Calculated properties

Y2Sc2Te3Se2S2 (space group P2/m, monoclinic) / r2SCAN / average volume per atom: 29 Å3/atom
Y4IrTe2Se (space group P2/m, monoclinic) / r2SCAN+rVV10 / average volume per atom: 27 Å3/atom
Cd4HgSeTe4 (space group I-4, tetragonal), ε_[110] = -2.4%, uniaxial / PET-MAD-S 1.6 (machine-learned potential) / average volume per atom: 34 Å3/atom
Zn3Ga2Se6 (space group R3, rhombohedral), ε_[0001] = -1%, uniaxial / PBEsol / average volume per atom: 23 Å3/atom
Ga7NAs6 (space group R3m, rhombohedral) / PBEsol / average volume per atom: 21 Å3/atom
Cr4Ru (space group I4/m, tetragonal), biaxially strained by -3% in the (100) plane / r2SCAN / average volume per atom: 11 Å3/atom
MgSr (space group Pm-3m, cubic) / TPSS / average volume per atom: 36 Å3/atom
CH4EuNaO7P2 (space group P21/c, monoclinic) / r2SCAN+rVV10 / average volume per atom: 10 Å3/atom [observed: volume 10.44 Å³/atom (100 K, diffraction)]
Tl2MoBr5I (space group I4mm, tetragonal) / r2SCAN / average volume per atom: 33 Å3/atom
vacancy-ordered double perovskite Cs2NbCl6 / r2SCAN+rVV10 / average volume per atom: 30 Å3/atom
LaYNiCu (space group Amm2, orthorhombic) / PBEsol / average volume per atom: 21 Å3/atom
MgMn2Se3 (space group P63/mcm) / r2SCAN / average volume per atom: 20 Å3/atom